Computed values

- LiHg2In (space group P4/mmm): r2SCAN+rVV10 hyperbolic window width ΔE 0.00 eV, chroma 1, L* 93, a* 0.00, b* color value (+ yellow, − blue) -1, plasma energy (minimum over polarisation directions) 8.54 eV
- Sr₂MgGe₂O₇ (space group C2/c, no. 15): r2SCAN ΔEf -2.53 eV/atom
- InGaAlN₃ (space group P3m1, no. 156), neutral Ga antisite on the Al site (site 2 of 2), 36 atoms per supercell, pure elements as reference: SevenNet-l3i5 (machine-learned potential) formation enthalpy 1.65 eV
- Hf₃Mo₂ReGe₃ (space group Amm2, no. 38): r2SCAN (remark: the magnetic order is undecided) maximum magnetic moment on an individual atom 0.19 μ_B, μ_0M_s 0.05 T, magnitude of the spin polarisation P at the Fermi energy 20 %, E(lowest non-FM order) − E(FM) 1 meV per magnetic atom
- SiGe (space group P-6m2), -3.6% biaxial strain in the (10-10) plane, other dimensions held: SevenNet-l3i5 (machine-learned potential) energy difference ΔE with respect to the unstrained lattice 32.31 meV/atom, average in-plane stress (tensile positive) -7.085 GPa
- Ba(BH₄)Br (space group R3m, no. 160): r2SCAN+rVV10 max. k_t² 15.2 %, largest e33 over all crystal orientations 0.51 C m⁻²
- NaNO2 (space group Imm2): DD-r2SCANH difference between the lowest direct and fundamental band gaps (E_dir − Eg) in DD-r2SCANH 0.21 eV
- Ta2NbP3 (space group Amm2), (010) surface, 4.9 Å film: PBEsol calculated bandgap 0.00 eV
- Li₂Be₂O₃ (space group C2/m, no. 12): PBEsol calculated bandgap 5.53 eV
- CaCO3 (space group P-1): HSE06 calculated bandgap 6.82 eV
- Li₂Ge₄O₉ (space group Pca2₁, no. 29): r2SCAN density 4.34 g/cm3, E_compound − E_competing phases 17 meV/atom, atomization energy per atom 4.88 eV/atom
- ordered Na₀.₅Li₀.₅TaO₃ (space group P4₂/nmc, no. 137): r2SCAN volume 11.0 A^3/atom
- LiFeCl₃ (space group Amm2, no. 38), transition: Curie: r2SCAN linear response, mean field Curie temperature TC in the mean-field approximation (linear-response method) 117 K
- NaClO₄·H₂O (space group Pna2₁, no. 33), start: r²SCAN: GW (G₀W₀@r2SCAN) calculated bandgap 10.02 eV
- B2 TiAl (space group Pm-3m), on the lattice of TiMo: MACE-MPA-0 (machine-learned potential) elastic constant C11 50.81 GPa, elastic constant C12 134.4 GPa, elastic constant C44 81.94 GPa
- K₂HgSnSe₄ (space group I4̄2m, no. 121): r2SCAN+rVV10, with polar phonons by Feynman's polaron effective mass of the large hole polaron 1.544 m_e
- BaCd₂As₂ (space group I4/mmm, no. 139): HSEsol calculated bandgap 0.25 eV [measured: BaCd2As2 (P-3m1): band gap 0.73 eV (powder, photoluminescence)]
- RbTlSe (space group P4/nmm, no. 129): HSE06 calculated bandgap 1.38 eV
- CaMg2N2 (space group P-3m1): r2SCAN density 2.97 g/cm3, E_compound − E_competing phases -48 meV/atom, atomization energy per atom 4.00 eV/atom
- Ru11Rh (space group Pmm2): LAK density of states within about 0.4 eV of the Fermi energy 0.845 states/eV per atom
- Ba₄Mo₁₃O₁₄N₇ (space group Pmna, no. 53): r2SCAN (remark: the magnetic order is undecided) magnetic moment per atom 0.07 μ_B/atom
- (C₃N₃Cl₃)(Cl₂)₂ (space group Cm, no. 8): PBE+D3 ΔEf -0.08 eV/atom
- beta-magnesium pyrophosphate (space group C2/m, no. 12): r2SCAN calculated direct gap Eg^dir 6.58 eV
- CaEuSnCl₆ (space group P6̄, no. 174): r2SCAN+rVV10, calibrated isomer shift δ(¹¹⁹Sn) 4.43 mm/s
- Ti₂VFe₄Al (space group R3̄m, no. 166): HSE06 calculated bandgap 0.47 eV
- BiCd₂O₂(AsO₄) (space group Cmc2₁, no. 36): HSE06 ΔEf -1.26 eV/atom
- CsCrSnBi2 (space group Pm): r2SCAN density 6.30 g/cm3, E_compound − E_competing phases 108 meV/atom, atomization energy per atom 2.52 eV/atom, DOS at the Fermi level 0.44 per eV per atom
- NbOCl₃ (niobium oxytrichloride) (space group P4̄2₁m, no. 113): r2SCAN+D4 density 3.04 g/cm3, E_compound − E_competing phases -21 meV/atom [measured: NbOCl3 (P42/mnm): density 3.05 g/cm³]
- KAgF2 (space group Fd-3m): r2SCAN density 4.63 g/cm3, atomization energy per atom 3.39 eV/atom
- La₃Ni₄P₄O₂ (space group I4/mmm, no. 139): r2SCAN magnetic moment per atom 0.00 μ_B/atom
- ScZrCoSi₂ (space group C2/m, no. 12): r2SCAN (remark: the magnetic order is undecided) maximum magnetic moment on an individual atom 0.63 μ_B, μ_0M_s 0.07 T, magnitude of the spin polarisation P at the Fermi energy 26 %, E(lowest non-FM order) − E(FM) 0.3 meV per magnetic atom
- BaCuSi₂O₆ (Han purple) (space group I4/m, no. 87): r2SCAN volume 13.9 A^3/atom [measured: BaCuSi2O6 (I41/acd): volume 13.86 Å³/atom (diffraction)]